Simulation summary

Compound  Space group  System  Theory  Remark  Result  experimental value
cubic WLaRaKO6  F-43m, No. 216  -  r²SCAN  -  formation energy per atom -2.88 eV/atom  -
monoclinic Ca2VO7As  Cm, No. 8  -  r²SCAN  -  unsigned quadrupole coupling constant (QCC) of V 5.90 MHz; maximum vanadium nuclear quadrupole resonance (NQR) frequency 1.25 MHz; As-site Vzz 12.5 ×10²¹ V/m²; quadrupole asymmetry parameter for arsenic 0.09; unsigned quadrupole coupling constant (QCC) of As 93.9 MHz; maximum arsenic nuclear quadrupole resonance (NQR) frequency 47.0 MHz  -
tetragonal Sn4AuNi3Y2  P-4m2, No. 115  -  r²SCAN  -  ωp 4.82 eV; root-mean-square Fermi velocity 6.66 ×10⁵ m/s; figure of merit ρ0λ 14.5 ×10⁻¹⁶ Ω m²; ωp,min 4.45 eV; ħω_p (max) 5.00 eV; ρλ product along the best axis 13.2 ×10⁻¹⁶ Ω m²  -
orthorhombic SnIn2Pd2  Pmmn, No. 59  -  r²SCAN  -  formation energy per atom -0.46 eV/atom  -
interface between crystalline W3MoC4 and a-Al2O3, with 7 O/nm² at the interface  -  -  r²SCAN with HSE06 band edges  a learned potential made the glass; doubtful  φBp 3.647 eV  -
tetragonal SnIn9Y2  P4/mmm, No. 123  -  r²SCAN  -  (ρλ)_max (worst transport axis) 14.3 ×10⁻¹⁶ Ω m²  -
monoclinic CaBa2F8  Cm, No. 8  -  r²SCAN  -  5p orbital population per Ba atom (occupied states) 5.9; occupied Ba 5p band center relative to the valence band maximum -8.54 eV; 2p orbital population per F atom (occupied states) 5.6; occupied F 2p band center relative to the valence band maximum -1.43 eV  -
monoclinic PbBeMgSiAs4  C2, No. 5  -  SCAN  doubtful: it includes the strain energy of another functional's geometry  formation energy per atom -0.20 eV/atom  -
CoNi2  Cmcm  -  r²SCAN  -  calculated density 9.21 g cm⁻³; signed distance to the hull of all other phases (positive above) 14 meV atom⁻¹; atomisation energy per atom 4.68 eV/atom; density of states at the Fermi level 0.88 per eV per atom  -
orthorhombic EuRb2I4  Pbam, No. 55  -  r²SCAN+rVV10  -  unsigned quadrupole coupling constant (QCC) of Eu 142 MHz; maximum europium nuclear quadrupole resonance (NQR) frequency 38.7 MHz  -
monoclinic NiBiY2O6  P2_1/c, No. 14  -  r²SCAN+U+rVV10  -  calculated density 7.08 g cm⁻³; signed distance to the hull of all other phases (positive above) 30 meV atom⁻¹  -
monoclinic Sn2NiY8  C2/m, No. 12  -  r²SCAN  -  optical absorption per unit volume of a small spherical particle in water between 400 and 700 nm 19 μm²/μm³; optical absorption per unit volume of a small spherical particle in water between 700 and 1350 nm 6.1 μm²/μm³  -
rhombohedral ordered ZnSe0.25S0.75  R3m, No. 160  -  r²SCAN  -  linear strain along a (%) per 1% increase in volume 0.34; % change in c per 1% change in cell volume 0.33  -
monoclinic NbTiCr2N4  P2/m, No. 10  spins parallel  r²SCAN  -  electronic DOS in a window of about ±0.4 eV centered on the Fermi energy 0.381 states/eV per atom; spin polarization around the Fermi energy -2.98 %; largest atomic spin magnetic moment 2.589 Bohr magnetons  -
Cs3K2AuBi2  R-3m  -  r²SCAN+rVV10  -  E_above_hull 0.0 meV atom⁻¹; atomisation energy per atom 2.20 eV/atom; calculated density 5.43 g cm⁻³; formation enthalpy with spin-orbit coupling -0.552 eV/atom  -
interface between RhRu and a-SiO2  -  -  r²SCAN with HSE06 band edges  a learned potential made the glass; doubtful  φBp 4.91 eV  -
trigonal BiCaSbO6  P-31c, No. 163  -  r²SCAN  -  lattice vibrational free energy at 50 K 66 meV atom⁻¹; lattice vibrational free energy at 100 K 64 meV atom⁻¹; lattice vibrational free energy at 200 K 55 meV atom⁻¹; lattice vibrational free energy at 298 K 38 meV atom⁻¹; lattice vibrational free energy at 600 K -48 meV atom⁻¹; lattice vibrational free energy at 1000 K -219 meV atom⁻¹  -
tetragonal Ca3BN3  P4/mmm, No. 123  Si-on-B substitution (Si_B), in the growth that favours it most  r²SCAN with HSE06 band edges  -  formation energy (charge -1, Fermi level at VBM) 2.80 eV; formation energy (charge -2, Fermi level at VBM) 4.13 eV; formation energy (charge -3, Fermi level at VBM) 5.96 eV  -
monoclinic C8H8Cl2CoN2S2  C2/c, No. 15  -  r²SCAN+rVV10  -  avg. Bader charge (N) -1.29 e; avg. Bader charge (H) 0.29 e; avg. Bader charge (Co) 1.03 e; avg. Bader charge (C) 0.08 e; avg. Bader charge (S) -0.02 e; avg. Bader charge (Cl) -0.67 e  -
rhombohedral LaAlO3(01-12) on top of tetragonal Sr3Ti2O7(001)  -  -  r²SCAN+rVV10  -  shortest distance across the interface 2.36 Å  -
triclinic V2Bi4O11  P-1, No. 2  hole-type charge carriers  HSE06 + spin-orbit coupling  -  maximum S²σ/τ at 300 K 10 ×10¹⁰ W/(m K² s); maximum S²σ/τ at 600 K 16 ×10¹⁰ W/(m K² s); maximum S²σ/τ at 900 K 17 ×10¹⁰ W/(m K² s)  -
hexagonal lithium niobite  P6_3/mmc, No. 194  -  r²SCAN  -  average linear thermal expansivity at T = 300 K 11.5 ppm/K; mean linear CTE at 300 K (full QHA) 12.2 ppm/K; Grüneisen parameter γ at 300 K 1.62; isochoric temperature derivative of pressure at 300 K 5.2 MPa/K; ΔVZP/V_static 1.09 % of volume; volume V at T = 300 K 9.68 A^3/atom  volume 9.66 Å³/atom (diffraction)
trigonal Cu2AuMg3  P-3m1, No. 164  -  PET-OMat-S (machine-learned potential)  -  mean atomic volume 16.4 A^3/atom  -
tetragonal Ag2N4H12SO4  P-42_1c, No. 114  -  r²SCAN+rVV10 and r²SCAN  -  maximum squared thickness-shear coupling factor 0.2 %; thin-film piezo coefficient e31f (max.) 0.05 C/m2; largest energy harvesting figure of merit e31,f²/ε 0.04 GPa  -
orthorhombic YSeO3Cl  Pnma, No. 62  -  r²SCAN  -  effective electron mass in the b direction 1.8 m_e; electron effective mass along c 10 m_e; me* along a 11 m_e  -
ZnIn2SeS3  P1  -  r²SCAN+rVV10  -  C45 -0.5 GPa; C46 0.4 GPa; C56 0.4 GPa  -
orthorhombic Gd2CN3I  Cmmm, No. 65  -  r²SCAN  -  formation energy per atom -1.32 eV/atom  -
cubic AuZn(110) on top of tetragonal MgH2(110)  -  -  r²SCAN+rVV10  this method failed a lab check: work of separation  work per unit area to separate the interface into two free surfaces 0.935 J m-2  -
rhombohedral InPd8Sr3  R3m, No. 160  -  r²SCAN  -  C11 133 GPa; C12 78.3 GPa; C13 72.8 GPa; C33 153 GPa; C44 24.7 GPa; C14 -0.1 GPa  -
junction between In0.125Al0.875As0.875P0.125 and InP, strained to InP (001)  -  -  HSE06 + spin-orbit coupling  -  conduction band step from In0.125Al0.875As0.875P0.125 to InP -0.344 eV; valence band step from InP to In0.125Al0.875As0.875P0.125 0.107 eV; theoretical Eg(In0.125Al0.875As0.875P0.125) 1.620 eV; theoretical Eg(InP) 1.384 eV  -
rhombohedral Fe3VTa2  R-3m, No. 166  -  PET-OMat-S (machine-learned potential)  -  mean atomic volume 13.3 A^3/atom  -
rhombohedral sodium yttrium sulfide  R-3m, No. 166  -  r²SCAN  -  Fröhlich coupling constant α for electrons 1.88; electron-polaron binding energy Eb 77 meV; polaron-renormalized electron effective mass 0.84 m_e; αh 2.25; hole-polaron binding energy Eb 92 meV; polaron effective mass mp* (holes) 1.5 m_e  -